| Element | Ionization potential (kJ/mol) |
|---|---|
| silicon | 787 |
| iridium | 865 |
| krypton | 1351 |
| actinium | 519 |
| europium | 547 |
| polonium | 812 |
| terbium | 566 |
| tungsten | 759 |